Computed values

Cs2P3 [Fmmm] | GGA-PBE | volume 37.3 Å^3/atom; vs experimental value: volume = 35.29 Å³/atom (diffraction)
CuInTe2 (copper indium telluride) [No. 122] | r²SCAN | density ρ 5.95 g/cm^3 | decomposition energy ΔE_d (compound minus competing phases) -34 meV atom⁻¹ | cohesive energy 3.07 eV/atom; vs experimental value: density = 6.1 g/cm³ (chalcopyrite), cohesive energy = 2.78 eV per atom (heat of atomization)